DFT results

Within r2SCAN+rVV10, Ba3Bi6PbSe13 (space group No. 11) is found to have a mean atomic volume of 30.1 Å3/atom. In the lab, Ba3Bi6PbSe13 (P21/m) shows a volume of 29.56 Å³/atom (diffraction).

Within r²SCAN, AlGaZr (space group No. 187) is found to have a plasma frequency ω_p of 3.22 eV, an RMS Fermi velocity of 5.75 ×10⁵ m/s, a product of resistivity and mean free path of 27.9 ×10⁻¹⁶ Ω m², a smallest principal plasma frequency of 2.94 eV, a largest principal plasma frequency of 3.71 eV and a product of resistivity and electron mean free path along the most favourable axis of 21.8 ×10⁻¹⁶ Ω m².

AgAsCa (space group No. 186) (cell parameters taken from CaAgSb) was studied in r2SCANh, where its theoretical bandgap equals 0.43 eV.

CoPt7 (space group No. 225) was studied in PBEsol (remark: without LO-TO splitting), where its maximum zone-center phonon frequency (no LO-TO splitting) equals 211 cm-1.

BaMg4SiSn2 (space group No. 123) (cell parameters taken from BaMg4Ge2Si) was studied in r²SCAN, where its min. optical phonon freq. at Γ (imag. as negative) equals 60.04 cm-1.

Within r2SCAN+rVV10, B2S2O9 (space group C2) is found to have a phonon cutoff frequency of 1456 cm-1, a maximum ω_LO(Γ) of 1456 cm-1, an average phonon frequency of 634 cm-1, a Debye temperature from the mean phonon frequency of 1216 K, a largest phonon band gap of 55 cm-1 and a ZPVE of 117.9 meV/atom.

Ni4Ta3 (space group No. 139) was studied in r²SCAN, where its mean atomic volume equals 13.7 Å3/atom.

KN2Pa (space group No. 166) was studied in r2SCAN shifted to the HSE06 gap+SOC, where its E_onset (direct absorption, α = 1/μm) equals 3.33 eV, its theoretical onset energy in excess of the band gap E_g equals 0.32 eV, its E_onset (direct absorption, α = 10/μm) equals 3.64 eV, its optical absorption coefficient for vertical transitions at a wavelength of 589 nm equals 0.00 per μm and its limiting efficiency of a 0.5-micrometre-thick solar cell based on the direct absorption spectrum equals 2.0 %.

Within r2SCAN+rVV10, SbI3(01-12) (R-3) covered by MoS2(0001) (P63/mmc) is found to have a work of separation per unit area of 0.196 J/m^2, a shortest nearest-neighbour distance across the interface of 3.43 Å and an interfacial dipole of 0.0408 eV.

F4Rh (space group No. 14) was studied in r2SCAN+rVV10, where its hole effective mass along [001] equals 7.9 m0 and its effective hole mass parallel to b equals 15 m0.

Within the relaxation of a second structure type (r2SCAN), δ-H2Nb is found to have an E_g^DFT (rutile phase) of 0.00 eV.

Holes in FeRuTe4 (space group No. 10) was studied in r2SCAN+SOC (remark: The undoped crystal's own electrons and holes change the coefficient by 10 μV/K or more up to 10¹⁹ per cm³ at 600 K and up to 10²⁰ at 900 K, and the second set's often at heavier doping and lower temperature too. Those values hang on the gap, and on giving electrons and holes the same relaxation time. r2SCAN usually makes a gap too narrow), where its highest power factor normalised by the relaxation time at 300 K equals 4.9 ×10¹⁰ W/(m K² s), its highest power factor normalised by the relaxation time at 600 K equals 12 ×10¹⁰ W/(m K² s) and its highest power factor normalised by the relaxation time at 900 K equals 22 ×10¹⁰ W/(m K² s).

Within r²SCAN, Ga2Tb3 (space group No. 140) is found to have a Tb 5d PDOS per atom integrated over occupied states of 2.0, an occupied Tb 5d band centre relative to E_F of -1.54 eV, a Ga 4s PDOS per atom integrated over occupied states of 1.2, an occupied Ga 4s band centre relative to E_F of -6.02 eV, a Ga 4p PDOS per atom integrated over occupied states of 2.5 and an occupied Ga 4p band centre relative to E_F of -1.43 eV.

Within HSE06, Al2Br2Cl6Mn (space group No. 12) is found to have a size of the largest magnetic moment inside any manganese atomic sphere of 4.50 μ_B.

Si-site Al in moganite (O2Si) (8f site at (0.17, 0.25, 0.15), most favorable growth conditions for the defect) was studied in r2SCAN with HSE06 band edges (remark: further charges may be stable), where its defect formation energy at the valence band maximum (q = 0) equals 1.75 eV and its defect formation energy at the valence band maximum (q = -1) equals 4.30 eV.

Ag3Pd3Pt2 (space group No. 71) was studied in r²SCAN, where its DOS(E_F) (with SOC) equals 0.71 per eV per atom.